| Compound | Space group | System | Theory | Volume [Å³ per atom] | observed |
|---|---|---|---|---|---|
| rhombohedral FrFe(SeO4)2 | R-3 | - | r2SCAN+U | 17.1 | - |
| orthorhombic SrCrZr2N4 | Cmcm | - | r2SCAN meta-GGA | 13.1 | - |
| tetragonal TiNbIr6 | P4/mmm | - | HSE06 hybrid DFT | 14.4 | - |
| tetragonal YPt2CuAl | I-4m2 | - | r2SCAN meta-GGA | 17.7 | - |
| rock-salt MgTe | - | +3% biaxial strain in the (111) plane | DFT (PBEsol) | 26.8 | unstrained MgTe (P63mc): volume 32.42 Å³/atom (diffraction) |
| orthorhombic AgZrZnSn | Pmmm | - | r2SCAN meta-GGA | 19.1 | - |
| Ca3CSe | Cm | - | r2SCAN meta-GGA | 26.9 | - |
| orthorhombic NbO(AsO4) | P2_12_12_1 | - | r2SCAN meta-GGA | 15.2 | - |
| rhombohedral K4CdAsP | R3m | - | r2SCAN+rVV10 | 36.5 | - |
| orthorhombic Ba(XeF2)5(AsF6)2 | Fmmm | - | r2SCAN meta-GGA | 18.4 | - |
| tetragonal Ca5Ag4Al | P4/mmm | - | r2SCAN meta-GGA | 25.2 | - |
| trigonal GeSn2 | P3m1 | +3% uniaxial strain along [0001] | DFT (PBEsol) | 31.3 | - |